Computed values

B2 HoCd
functional: r²SCAN
bulk modulus B0: 64 GPa

rhombohedral Ta2GaC [#160]
functional: r²SCAN
bulk modulus B0: 212 GPa

rhombohedral Zr2B [#166]
functional: r²SCAN
bulk modulus B0: 125 GPa

V6Mo5Si [Immm]
functional: r²SCAN
bulk modulus B0: 230 GPa

zinc-blende copper(I) chloride
functional: PET-MAD, Reuss's bound at 300 K, on a structure that the potential relaxed and DFT didn't
bulk modulus B0: 56 GPa
experimental value: bulk modulus 39.3 GPa (sphalerite)

orthorhombic V2P (divanadium phosphide) [#62]
functional: r²SCAN
bulk modulus B0: 219 GPa

tetragonal CaRuIrB2 [#119]
functional: r²SCAN
bulk modulus B0: 104 GPa

HfTa3In8 [I4/mmm]
functional: MACE-MPA-0 (machine-learned potential)
bulk modulus B0: 102 GPa

monoclinic Ca3CuIrO6 [#15]
functional: r²SCAN
bulk modulus B0: 118 GPa

monoclinic Ba2Zn2Ge [#12]
functional: r²SCAN
bulk modulus B0: 30 GPa

Ca2YMg9 [R-3m]
functional: r²SCAN
bulk modulus B0: 36 GPa

orthorhombic Mn5Ge [#65]
functional: r²SCAN
bulk modulus B0: 73 GPa

Zn4ZrTiO8 [C2/m]
functional: r²SCAN
bulk modulus B0: 167 GPa

monoclinic Rb3Ni2PaO6 [#12]
functional: r²SCAN+U
bulk modulus B0: 95 GPa

LaZr35 [P-6m2]
functional: r²SCAN
bulk modulus B0: 95 GPa

rhombohedral FeAlO3 [#161]
functional: r²SCAN
bulk modulus B0: 232 GPa

cubic AgCo2O4 [#227]
functional: r²SCAN
bulk modulus B0: 202 GPa

Ba7Nb(BO3)6 [R-3]
functional: r²SCAN
bulk modulus B0: 64 GPa

tetragonal CaPd5Zn2 [#139]
functional: r²SCAN
bulk modulus B0: 125 GPa

orthorhombic BaPd3Ge [#74]
functional: r²SCAN
bulk modulus B0: 86 GPa

tetragonal LaVO4 (lanthanum vanadate) [#125]
functional: r²SCAN
bulk modulus B0: 131 GPa
experimental value: LaVO4 (P21/c): bulk modulus 106 GPa (equation of state)

tetragonal Sr2ZnAl7 [#115]
functional: r²SCAN
bulk modulus B0: 58 GPa

monoclinic CrSnF4 [#15]
functional: r²SCAN+U
bulk modulus B0: 32 GPa

orthorhombic NaBaH2F [#62]
functional: r²SCAN
bulk modulus B0: 25 GPa

monoclinic Ba2Ir2Sn [#15]
functional: r²SCAN
bulk modulus B0: 67 GPa

Sc2Pd3Ga [P-3m1]
functional: r²SCAN
bulk modulus B0: 132 GPa

hexagonal MoTeSe [#187]
functional: r²SCAN+rVV10
bulk modulus B0: 45 GPa

1T-hafnium ditelluride [#164]
functional: r²SCAN
bulk modulus B0: 20 GPa

rhombohedral CoIrF6 [#148]
functional: r²SCAN+U
bulk modulus B0: 38 GPa

B8O3S6 [C2]
functional: r²SCAN+rVV10
bulk modulus B0: 44 GPa

tetragonal Hf5Pd3 [#123]
functional: r²SCAN
bulk modulus B0: 141 GPa

Ta3Nb4Zn [P4/mmm]
functional: r²SCAN
bulk modulus B0: 181 GPa